Computed values

A neutral vacant La site (VLa) (site 2 of 2) in La2 O6 Sc1 Y1 in Pm, No. 6 (supercell size: 30 atoms, reference: pure elements) was studied in r2SCAN, where its formation energy equals 11.50 eV.

L12 Pd3Sn in Pm-3m (+2.4% biaxial strain in the (001) plane) was studied in PBEsol, where its softest optical mode frequency at q = 0 (negative if unstable) equals 95.12 1/cm.

ScMgCo4B4 in P4/mmm was studied in r2SCAN, where its ΔE_f equals -0.38 eV atom⁻¹.

Ti4TaCo5 in P4/mmm was studied in r²SCAN+SOC, where its magnetocrystalline anisotropy constant equals -1.00 MJ/m³ and its spin contribution to the magnetization equals 0.47 T.

O12 Pb3 Ti1 Zr2 in Pc, No. 7 was studied in r²SCAN+rVV10, where its density ρ equals 7.70 g cm⁻³, its ΔE vs. competing phases equals 32 meV per atom and its cohesive energy equals 5.67 eV atom⁻¹.

Within r2SCAN, Hf1 P4 Sc2 Y1 in P2/m, No. 10 is found to have a G of 77.2 GPa, a Young's modulus (Y) of 188 GPa, a lateral contraction ratio ν of 0.21, a density ρ of 5.14 g cm⁻³, a bulk modulus B of 110 GPa and a universal anisotropy index (5G_V/G_R + K_V/K_R − 6) of 0.37.

Within PBEsol+DMFT, Co6AlGa in P4/mmm (-0.75% biaxial strain in the (110) plane) is found to have a long-time d-shell moment in the paramagnet (maximum over sites) of 0.857 μ_B, a maximum equal-time d-shell moment of 1.604 μ_B and a quasiparticle mass enhancement of 2.038.

3R-ScCuO2 was studied in TPSSh, where its calculated VBM–CBM gap equals 3.11 eV. Experimentally, it has an optical gap of 3.88 eV (3-layer polytype, powder, UV-vis absorption spectra).

Within HSE06+D3, beta-GeSe2 in P21/c is found to have a magnetic moment of 0.00 μB per atom.

La1 N3 V1 in P1, No. 1 was studied in HSE06, where its high-frequency dielectric constant equals 9.12, its index of refraction equals 3.02, its optical birefringence equals 0.316, its reflectance in the transparent region below the gap equals 0.253 and its electronic polarizability volume equals 11.2 Å³ per formula unit.

Li on Mg's site in SrLaMgTaO6 in Pc was studied in r²SCAN with HSE06 band edges (remark: further charges may be stable), where its photoluminescence linewidth at 300 K for recombination of a conduction-band electron with the defect in charge state 0 equals 0.71 eV.

Within LDA, S1 Sc5 Se4 Si1 in C2/m, No. 12 is found to have a density of states N(E) averaged over approximately E_F ± 0.4 eV of 0.255 states/eV per atom.